| Formula | Space group | Functional | Formation energy [eV per atom] | measured |
|---|---|---|---|---|
| AuCaPtSr | F-43m | r²SCAN | -0.8 | - |
| zircon-type O4VYb | - | r²SCAN | -3.1 | - |
| Bi2WO6 | Cmc21 | r²SCAN | -1.8 | Bi2WO6 (Pca21): formation enthalpy -1441 kJ/mol (oxide-melt solution calorimetry) |
| As2Ga4InP3 | R3m | SevenNet-0+D3(BJ) (machine-learned potential) | -0.3 | - |
| Ge8Ir8K3NaZn4 | P4mm | r²SCAN | -0.3 | - |
| BaP3W | C2/m | GGA-PBEsol | -0.4 | - |
| MnNi2Se3 | P2_1/m | r²SCAN+rVV10 | -0.4 | - |
| Li7P3S11 | P-1 | r²SCAN | -1.0 | - |